First-principles data

[DFT-LDA] Hf2TiSSe5 [P3m1, No. 156]: calculated band gap = 0.0 eV
[LDA (VWN)] Tl2ICl [Amm2, No. 38], (001)-plane biaxial strain: +0.5%: calculated band gap = 1.5 eV
[HSE06 hybrid DFT] LiHfNiAl [F-43m, No. 216]: calculated band gap = 1.1 eV
[r2SCAN meta-GGA] Hf3RuGa3 [Cmcm, No. 63]: calculated band gap = 0.0 eV
[HISS] CdSc3N [Pm-3m, No. 221]: calculated band gap = 0.0 eV
[HSE12] Mg2CdO3 [P-3m1, No. 164], at 6 GPa: calculated band gap = 4.4 eV
[r2SCAN meta-GGA] Ni4Pd5 [Immm, No. 71]: calculated band gap = 0.0 eV
[r2SCAN meta-GGA] Ba4Mo6O19 [I23, No. 197]: calculated band gap = 0.8 eV
[optB88-vdW] Sr2CaWO6 [P21/c, No. 14]: calculated band gap = 3.1 eV [experimental value: band gap = 3.51 eV (double perovskite, powder, optical gap quoted from earlier work)]
[HSE06 hybrid DFT] LaCuS2 [P3m1, No. 156], at 3 GPa: calculated band gap = 2.4 eV
[r2SCAN+rVV10] Ge5AsTe4 [I4/mmm, No. 139]: calculated band gap = 0.0 eV
[r2SCAN meta-GGA] Ba2Mg4PdPt [Pm, No. 6]: calculated band gap = 0.0 eV
[r2SCANh] Zn2In2S5 [R3m, No. 160], r2SCAN+rVV10 optimized structure: calculated band gap = 0.9 eV [experimental value: band gap = 2.7 eV (IIIa, 300 K, direct, E perpendicular to c, absorption)]
[r2SCAN meta-GGA] La2Co2SiC [Immm, No. 71]: calculated band gap = 0.0 eV
[r2SCAN meta-GGA] K3PaU2O9 [P-3m1, No. 164]: calculated band gap = 1.8 eV
[HSE06 hybrid DFT] Ca2AgAl7 [P-4m2, No. 115]: calculated band gap = 0.0 eV
[r2SCAN+rVV10] Ba4HgI5 [Immm]: calculated band gap = 0.3 eV
[GGA-PBEsol] Zr5In2Ge [I4/mmm, No. 139]: calculated band gap = 0.0 eV
[evGW0@r2SCAN] Ca3HfTiO7 [I4mm, No. 107]: calculated band gap = 4.0 eV
[r2SCAN+rVV10] Ba6IrSb2 [P21/c, No. 14]: calculated band gap = 0.0 eV
[HSE06 hybrid DFT] Li2SrPuBr8 [P-1, No. 2]: calculated band gap = 1.9 eV
[r2SCAN meta-GGA] Nb3FeB7 [Cmcm]: calculated band gap = 0.0 eV
[HSE06 hybrid DFT] W5Ag2(100) surface [C2/m, No. 12], 9.2 Å thick: calculated band gap = 0.0 eV
[BLYP] Co2NbSi2 [I4/mmm, No. 139], (100)-plane biaxial strain: +2.4%: calculated band gap = 0.0 eV
[HSE06 hybrid DFT] Ra2LaSbO6 [Fm-3m]: calculated band gap = 5.5 eV
[HSE06 hybrid DFT] CuH3IO6·H2O [P212121, No. 19]: calculated band gap = 3.9 eV
[DD-RSH-CAM] InAl5P2As4 [P3m1]: calculated band gap = 1.4 eV
[r2SCAN meta-GGA] ZrCoAl2 [Pnma]: calculated band gap = 0.0 eV
[HSE06 hybrid DFT] bixbyite In2O3 [Ia-3, No. 206]: calculated band gap = 2.6 eV [experimental value: band gap = 2.9 eV (bixbyite)]
[HSE06 hybrid DFT] Ce3WN6 [Cmc21, No. 36]: calculated band gap = 2.5 eV
[HSE06 hybrid DFT] NiAs-type CrSe [P63/mmc]: calculated band gap = 0.0 eV
[HSE06 hybrid DFT] C11H10O3N2S [Cm]: calculated band gap = 5.2 eV